Formula, Space group, System, observed, Method, Remark, Result
NiNTe, "P2₁/c, monoclinic", -, -, r2SCAN+rVV10, -, unscreened plasma energy of free electrons 2.60 eV; least unscreened plasma energy over polarisations 0.36 eV; lowest plasmon 3.37 eV; width of clear window above plasmon 0.00 eV; sunlight absorbed by an opaque piece 62 %; daylight through a 10 nm film 52 %
Sr2Ru4Ge2AsP, Amm2, +2% biaxial strain in the (100) plane, -, DFT-PBEsol, -, "energy relative to the unstrained cell 8.786 meV/atom; mean in-plane stress, positive in tension 3.684 GPa"
MgPt₅Ga, "P4/mmm, tetragonal", -, -, DFT-r2SCAN, -, field gradient Vzz (Mg) -0.23 ×10²¹ V/m²; field gradient's asymmetry (Mg) 0.00; quadrupole coupling size (Mg) 1.12 MHz; highest NQR line (Mg) 0.335 MHz; field gradient Vzz (Ga) -1.62 ×10²¹ V/m²; field gradient's asymmetry (Ga) 0.00
Ta3NbAs4, C2, -, -, DFT-PBEsol, -, lowest optical phonon at the zone centre (negative if imaginary) 100.3 cm⁻¹
Mg₂ZrZn₉, "R3̄m, rhombohedral", -, -, DFT-r2SCAN, -, resistivity times mean free path along worst axis 28.0 ×10⁻¹⁶ Ω m²
Ca₂Ga₃Ge, "Cm, monoclinic", -, -, DFT-r2SCAN, -, resistivity times mean free path along worst axis 27.5 ×10⁻¹⁶ Ω m²
Ta, "Im3̄m, cubic", -, volume = 18.01 Å³/atom (diffraction), DFT-r2SCAN, -, volume 18.0 Å³ per atom
SrIrPdAl2, P4/nmm, -, -, DFT-r2SCAN, -, states at the Fermi level per eV per atom of its element (Sr 4d) 0.33; states at the Fermi level per eV per atom of its element (Ir 5d) 0.41; states at the Fermi level per eV per atom of its element (Pd 4d) 0.24; states at the Fermi level per eV per atom of its element (Al 3p) 0.47
Co7IrPt24, Pm-3m, "(111) surface, slab: large", -, DFT-r2SCAN, -, adsorption energy of H2O by r2SCAN -0.63 eV; adsorption energy of NH3 by r2SCAN -1.37 eV; adsorption energy of H2O less that of NH3 by r2SCAN 0.74 eV
Cu₂MgSiTe₄, "I4̄2m, tetragonal", "V_Te center, in the growth environment that most promotes this defect", -, r2SCAN+rVV10 with HSE06 band edges, further charges may be stable, formation energy with Fermi level at valence band top (charge 0) 2.38 eV
CaB₄S₇, "Pmn2₁, orthorhombic", electron trapped by its own lattice distortion, -, DFT-r2SCAN, -, trapping energy 0.11 eV; level below conduction band 1.47 eV; distortion energy 1.36 eV
SrTi₃Au₅, "Imma, orthorhombic", -, -, DFT-r2SCAN, -, density 10.92 g/cm³; energy above competing phases 56 meV/atom; cohesive energy 4.19 eV/atom; states at Fermi level 0.46 per eV per atom
CsK₂PuO₅, "Immm, orthorhombic", -, -, r2SCAN shifted to the HSE06 gap, -, onset of direct absorption at 1 per μm 3.36 eV; calculated onset above band gap 0.18 eV; onset of direct absorption at 10 per μm 3.46 eV; direct absorption at 589 nm 0.00 per μm; efficiency of an ideal solar cell 0.5 μm thick by direct absorption 2.0 %
SnTiS2Se2, P3m1, -, -, r2SCAN+rVV10, -, lowest optical phonon at the zone centre (negative if imaginary) 15.70 cm⁻¹
Fe₁₄AlSn, "Cmmm, orthorhombic", -, -, DFT-PBEsol, -, lowest optical phonon at the zone centre (negative if imaginary) 85.46 cm⁻¹
MgGe₂Se₃, "Immm, orthorhombic", valence-band holes, -, r2SCAN + spin-orbit coupling, "The undoped crystal's own electrons and holes change the coefficient by 10 μV/K or more up to 10¹⁹ per cm³ at 900 K, and the second set's often at heavier doping and lower temperature too. Those values hang on the gap, and on giving electrons and holes the same relaxation time. r2SCAN usually makes a gap too narrow. HSE06 gives these bands a gap of 0.88 eV", highest power factor over relaxation time (300 K) 15 ×10¹⁰ W/(m K² s); highest power factor over relaxation time (600 K) 43 ×10¹⁰ W/(m K² s); highest power factor over relaxation time (900 K) 73 ×10¹⁰ W/(m K² s)
Al₂Ga₂N₂PAs, "Amm2, orthorhombic", "Amm2 ordering, 50% unlike pairs", -, DFT-r2SCAN, -, volume 15.6 Å³ per atom
Sc₂Hf₄C₃S₃, "C2/c, monoclinic", -, -, DFT-r2SCAN, -, mean Bader basin volume (Sc) 9.7 Å³; mean Bader basin volume (Hf) 12.3 Å³; mean Bader basin volume (C) 15.5 Å³; mean Bader basin volume (S) 21.5 Å³
Ca5Ga2Bi, I4/mcm, -, -, DFT-r2SCAN, -, site moments (Ga) 0.08 μB; site moments (Bi) 0.04 μB
TaNbAu₂, "Pmma, orthorhombic", -, -, DFT-r2SCAN, -, width of hyperbolic range 0.00 eV; mean interband ε2 from 800 to 2500 nm 30
Mg₂Au₈Sn, "Immm, orthorhombic", -, -, DFT-r2SCAN, -, interband ε2 (0.5 eV) 119; interband ε2 (0.75 eV) 76; interband ε2 (1 eV) 41; interband ε2 (1.25 eV) 34; interband ε2 (1.5 eV) 25; interband ε2 (2 eV) 18
C₆H₇N₃O, "C2/c, monoclinic", -, -, r2SCAN+rVV10 shifted to the HSE06 gap, -, onset of direct absorption at 1 per μm 3.78 eV; calculated onset above band gap 0.15 eV; onset of direct absorption at 10 per μm 3.85 eV; direct absorption at 589 nm 0.00 per μm; efficiency of an ideal solar cell 0.5 μm thick by direct absorption 0.3 %
KScTeSe, "R3m, rhombohedral", -, -, r2SCAN+rVV10, -, energy above hull 16 meV/atom; cohesive energy 4.26 eV/atom; density 4.21 g/cm³; formation energy with spin-orbit coupling -1.667 eV/atom
Ni4Rh3Cu, I4/mmm, -, -, DFT-r2SCAN, -, "electrons per atom (filled shells, Ni 3d) 8.7; band centre from the Fermi level (filled shells, Ni 3d) -2.24 eV; electrons per atom (filled shells, Rh 4d) 8.3; band centre from the Fermi level (filled shells, Rh 4d) -3.04 eV; electrons per atom (filled shells, Cu 3d) 9.7; band centre from the Fermi level (filled shells, Cu 3d) -2.98 eV"